Computed values

tetragonal AgAlGeSe$_{4}$ [I$\bar{4}$]
functional: r2SCAN+rVV10
theoretical density: 5.00 g cm⁻³
E$_{hull}$ (compound itself excluded from the hull): -8 meV/atom
cohesion energy: 3.66 eV atom⁻¹

Lu2Te3 [R-3]
functional: DFT-HSE06
computed minimum direct band gap: 1.82 eV

trigonal Fe$_{8}$CuNi$_{3}$ [P$\bar{3}$m1]
functional: MACE-MPA-0 (machine-learned potential)
average volume per atom: 11.8 Å^3/atom

cubic CeZr$_{3}$ [Pm$\bar{3}$m]
functional: DFT-r2SCAN
average volume per atom: 24.4 Å^3/atom

trigonal Li$_{4}$Sc$_{2}$P$_{3}$Cl [P$\bar{3}$m1]
functional: DFT-HSE06
computed energy band gap: 0.41 eV

triclinic Hg$_{9}$O$_{8}$Cl$_{2}$ [P$\bar{1}$]
functional: r2SCAN+D4
computed minimum direct band gap: 1.74 eV

Ac2NiAlO6 [I4/mmm]
functional: r2SCAN+U
maximum local moment m$_{max}$: 1.09 Bohr magnetons
magnetization: 0.10 T
energy of the lowest non-ferromagnetic order relative to the ferromagnetic state: 12 meV per magnetic atom

trigonal Ca$_{2}$Hg$_{2}$Po [P$\bar{3}$m1]
functional: DFT-r2SCAN
theoretical density: 7.71 g cm⁻³
E$_{hull}$ (compound itself excluded from the hull): 42 meV/atom
cohesion energy: 2.38 eV atom⁻¹
density of states at the Fermi level: 0.25 per eV per atom

Lu10Mn13C18 [I-43m], double counting: fixed, kelvin: 600
functional: PBEsol+DMFT at 600 K with a fixed double counting, paramagnetic
E$_{g}$ (DMFT, paramagnetic): 0.0 eV
largest persistent on-site moment along one axis in the paramagnetic DMFT solution: 3.9 Bohr magnetons
largest equal-time local moment ⟨m_z²⟩^(1/2) from dynamical mean-field theory (DMFT): 3.99 Bohr magnetons

orthorhombic CrSeBr [Pmmn]
functional: r2SCAN+rVV10
effective hole mass m$_{h}$* along the direction of largest mass: 4.84 mₑ
vertical energy spacing from the valence band edge to the next band below: 0.25 eV
minimum interband spacing to the next-higher band over near-edge electron states: 0.00 eV
closest approach in energy of the top valence band to the next lower band around the VBM: 0.14 eV

hexagonal MoSiC$_{2}$ [P6$_{3}$mc]
functional: DFT-r2SCAN
electronic density of states near the Fermi level (within about 0.2 eV): 0.311 states/eV per atom

monoclinic ordered Ag$_{2}$I$_{0.5}$Br$_{2}$Cl$_{0.5}$ [Cm]
functional: PET-MAD, harmonic (on a structure that the potential relaxed and DFT didn't)
lowest Γ-point optical phonon frequency from a machine-learned potential (negative if imaginary): 13 cm⁻¹
ML-potential frequency of the top Gamma-point phonon excluding the LO shift: 287 cm⁻¹
lowest phonon frequency at cell-doubling wavevectors from a machine-learning potential (negative if imaginary): 9 cm⁻¹
MLIP minimum phonon frequency ω$_{min}$ (negative if imaginary, otherwise 0): 0 cm⁻¹
highest phonon wavenumber calculated with a machine-learning force field: 287 cm⁻¹
average vibrational frequency calculated with a machine-learned force field: 78 cm⁻¹

tetragonal CaSbTe$_{2}$ [P4/mmm], wavelength: 800, thickness: 10
functional: DFT-PBEsol
minimum principal-axis plasma energy ħω_p,min: 6.64 eV
reflectance R at λ = 800 nm: 88 %
quasi-static Q$_{LSPR}$ (−ε$_{1}$/ε$_{2}$) at 800 nm: 4.42
L*: 78
CIELAB red–green component: -1
CIELAB b*: 15

delafossite AgInO$_{2}$
functional: DFT-PBEsol
remark: without LO-TO splitting
top zone-centre optical mode: 601 cm⁻¹
measured: highest zone-centre phonon = 614 cm⁻¹ (3-layer polytype, powder, Raman)

rhombohedral ordered Cd$_{0.5}$Zn$_{0.5}$S [R3m]
functional: DFT-PBEsol
computed energy band gap: 1.27 eV

AuSiP [P63mc]
functional: r2SCAN+rVV10
magnetization M: 0.00 Bohr magnetons per atom